Computed values

- α-VSr2O4 (I4/mmm), +1% biaxial strain in the (001) plane: GGA-PBEsol (remark: without LO-TO splitting) maximum zone-center phonon frequency (no LO-TO splitting) 547 cm-1 [measured: unstrained VSr2O4 (tetragonal K2NiF4-type, I4/mmm): highest zone-centre phonon = 612 cm⁻¹ (ceramic, 13 K, infrared reflectivity)]
- H4GeNCl3 (R3), at 1 GPa: PBEsol+D3(BJ) (remark: without LO-TO splitting) maximum zone-center phonon frequency (no LO-TO splitting) 3271 cm-1